First-principles data

rhombohedral BiYO₃ in R3̄, No. 148 by r2SCAN => theoretical VBM–CBM gap 3.1 eV [experiment: BiYO3 (defective fluorite-type cubic, Fm-3m): smallest direct gap = 3.6 eV (film, spectroscopic ellipsometry and optical transmission)]
orthorhombic CuKS₂ in Cmcm, No. 63 by HSE06 => theoretical VBM–CBM gap 1.5 eV
orthorhombic AlSbO₄ in Cmmm, No. 65 by HSE06 => theoretical VBM–CBM gap 3.8 eV
Cs2AgPuCl6 in Fm-3m by HSE06 => theoretical VBM–CBM gap 3.1 eV
monoclinic Sn₃CsCl₈ in Cm, No. 8 by r2SCAN+rVV10 => theoretical VBM–CBM gap 0.0 eV
KPb2P5O15 in Pc by HSE06 => theoretical VBM–CBM gap 5.8 eV
hexagonal LuSeH in P6̄m2, No. 187 by HISS => theoretical VBM–CBM gap 2.6 eV
MgNb2S4 in Pnnm by HSE06 => theoretical VBM–CBM gap 0.9 eV
Ba3Rh8O16 in P-4m2 by r2SCAN => theoretical VBM–CBM gap 0.0 eV
Y4Te3S in R-3m by HSE06 => theoretical VBM–CBM gap 0.0 eV
La3MgGaSe7 in P63 by r2SCAN+rVV10 => theoretical VBM–CBM gap 2.3 eV
tetragonal MnKF₃ in I4/mcm, No. 140 by HSE06 => theoretical VBM–CBM gap 5.2 eV